Formula; Symmetry; Case; Theory; Remark; Result; measured
InGa5As4; R3m; -; r2SCAN+rVV10; -; "unscreened Drude plasma energy 2.90 eV; lowest of the three principal unscreened plasma energies 0.43 eV; ħω of the lowest plasmon 14.92 eV; interband absorption edge 0.52 eV; solar absorptance at zero transmittance 63 %; T_lum (film thickness 10 nm) 40 %"; -
trigonal K4Hf5O12; P-3m1; -; DFT-r2SCAN; -; "shear elastic modulus 66 GPa; Young's modulus of elasticity 171 GPa"; -
tetragonal LaInAl2N4; I-4; -; DFT-PBEsol; doubtful; static dielectric constant 15.2; -
monoclinic BaIn2O4; P21/c; K(Ba), at (0.08, 0.24, 0.44), Wyckoff 4e, for the growth condition that minimizes the defect's E_f; r2SCAN with HSE06 band edges; -; "formation energy in the +1 charge state with the Fermi level at the valence band maximum 1.68 eV; formation energy in the 0 charge state with the Fermi level at the valence band maximum 1.76 eV; formation energy in the -1 charge state with the Fermi level at the valence band maximum 2.48 eV"; -
triclinic Nb3S5; P1; -; DFT-r2SCAN; -; "elastic constant C45 -1.4 GPa; elastic constant C46 8.4 GPa; elastic constant C56 -1.0 GPa"; -
monoclinic In3SbTe2; C2/m; -; DFT-PBEsol; -; "cell length a 7.483 Å; lattice parameter b 4.331 Å; lattice parameter c 10.55 Å; density 7.010 g/cm3; ⟨dNN⟩ 3.028 Å; mean separation ⟨d⟩ between antimony and its 6 closest neighbors 2.987 Å"; -
monoclinic RbCaVI2Cl4; C2; in the ferromagnetic phase; DFT-PBEsol; -; formation enthalpy -1.64 eV atom⁻¹; -
tetragonal Sr2Ir3CuGa4; P-4m2; -; DFT-r2SCAN; -; "shear elastic modulus 28.5 GPa; Young's modulus of elasticity 78.9 GPa; Poisson's ratio 0.38; density 9.58 g/cm3; K 110 GPa; universal anisotropic index 0.94"; -
tetragonal MoFeNi6; P4/mmm; -; DFT-r2SCAN; -; "elastic constant C11 318 GPa; elastic constant C12 189 GPa; elastic constant C13 184 GPa; elastic constant C33 306 GPa; elastic constant C44 131 GPa; elastic constant C66 118 GPa"; -
monoclinic Na2ErScTe4; P2/m; -; r2SCAN+rVV10; 4f levels left out; "E above hull 5 meV atom⁻¹; density 5.41 g/cm3; spin-orbit-corrected formation energy per atom -1.462 eV atom⁻¹"; -
Na2ZnSnSe4; Fmm2; -; WC; doubtful: it includes the strain energy of another functional's geometry; formation enthalpy -0.71 eV atom⁻¹; -
rhombohedral Ga7S10; R32; -; DFT-r2SCAN; -; "electron DOS effective mass 2.4 m₀; conduction band effective density of states Nc at room temperature 9.6e+19 per cm³; E_CB2 − E_CB1 0.03 eV; effective hole mass 7.4 m₀; mh* (DOS) 12 m₀; effective DOS Nv (T = 300 K) 1.1e+21 per cm³"; -
α-cristobalite SiO2; P41212; -; EV93; -; calculated smallest direct gap 5.913 eV; SiO2 (P42/mnm): optical gap 8.75 eV (single crystal, 290 K, optical absorption threshold)
monoclinic Ti4V3; P21/m; -; G0W0@r2SCAN; -; "hot-electron lifetime at 2 eV (G0W0) 4.6 fs; electron inelastic mean free path λ at 2 eV in the G0W0 approximation 0.5 nm; electron inelastic mean free path λ at 5 eV in the G0W0 approximation 0.4 nm; G0W0 quasiparticle lifetime of holes 2 eV below the Fermi level 2.8 fs; hole IMFP at 2 eV (G0W0) 0.5 nm"; -
Fe2Rh6B; Fm-3m; -; DFT-r2SCAN; -; "shear elastic modulus 102 GPa; Young's modulus of elasticity 267 GPa; Poisson's ratio 0.31; density 10.4 g/cm3; K 238 GPa; universal anisotropic index 0.07"; -
V2FeRu; Pmmm; 3 + 3 superlattice; DFT-PBEsol; -; V/N 12.3 Å^3/atom; -
PdPtZn; Cmmm; -; DFT-r2SCAN; -; V/N 14.3 Å^3/atom; -
triclinic C11H8ClN5O7; P-1; -; r2SCAN+rVV10; -; "closest H–N contact distance 1.01 Å; closest C–H contact distance 1.08 Å; closest O–N contact distance 1.23 Å; closest C–O contact distance 1.25 Å; closest C–N contact distance 1.34 Å; closest C–Cl contact distance 1.70 Å"; -
Hf3Cu4Si2; P-62m; -; PBEsol+SOC; -; phonon cutoff energy 48 meV; -
tetragonal Sr3AlO4F; I4/mcm; valence-band holes; r2SCAN+SOC; -; "Seebeck coefficient S at room temperature and doping concentration 1e+18 cm⁻³ 685 uV/K; Seebeck coefficient S at room temperature and doping concentration 1e+19 cm⁻³ 488 uV/K; Seebeck coefficient S at room temperature and doping concentration 1e+20 cm⁻³ 293 uV/K; Seebeck coefficient S at room temperature and doping concentration 1e+21 cm⁻³ 121 uV/K"; -
C9H10CuN6O; P-1; -; r2SCAN+rVV10; -; "site-projected magnetic moment of Cu 0.61 μB; site-projected magnetic moment of O 0.07 μB"; -
monoclinic Rb2MgPu2S6; C2/m; -; r2SCAN+rVV10 shifted to the HSE06 gap; -; "refractive index n (λ → ∞) 2.27; electronic dielectric constant 5.17; index of refraction at 589 nm 2.77; double refraction at long wavelengths 0.384; Δn at 589 nm 1.291; photon energy at which the direct absorption coefficient reaches 1 μm⁻¹ 1.98 eV"; -
BaEr2Te4; Pnma; -; r2SCAN+rVV10; -; "electron DOS effective mass 0.49 m₀; conduction band effective density of states Nc at room temperature 8.6e+18 per cm³; E_CB2 − E_CB1 0.23 eV; effective hole mass 0.50 m₀; mh* (DOS) 0.78 m₀; effective DOS Nv (T = 300 K) 1.7e+19 per cm³"; -
rhombohedral NpIClF; R3m; -; r2SCAN+rVV10; -; "exfoliation energy 12.8 meV/Å²; E_exfol/atom 48 meV atom⁻¹; electrostatic potential step across the monolayer 0.37 eV"; -
VInAsF6; P3; on the lattice of VInSbF6; DFT-PBEsol; -; lowest zone-center optical phonon frequency (negative if imaginary) 80.22 1/cm; -
(100)-oriented B2 OsAl surface; -; terminated by half a plane of Al, with Os beneath; DFT-r2SCAN; -; E_surf 2.91 J m⁻²; -
monoclinic Ca7CdZn8O16; Cm; -; r2SCANh; -; net spin moment 0.00 μB per atom; -
LaYMn4Ge4; P4/mmm; (100) surface, ending in YMn2Ge2 over LaMn2Ge2; DFT-r2SCAN; -; work function Φ 4.17 eV; -
triclinic Li4Mn2Ti3V3O16; P1; -; r2SCAN+U; -; net spin moment 0.00 μB per atom; -
trigonal Rb3BaMg2F9; P-3m1; -; DFT-r2SCAN; -; m* of holes parallel to the (001) plane 9.1 m₀; -
Heusler Fe2TiSi; -; -; DFT-r2SCAN; -; net spin moment 0.00 μB per atom; -
monoclinic Y2Zr2S7; C2/m; -; MACE-MPA-0 (machine-learned potential); -; V/N 28.9 Å^3/atom; -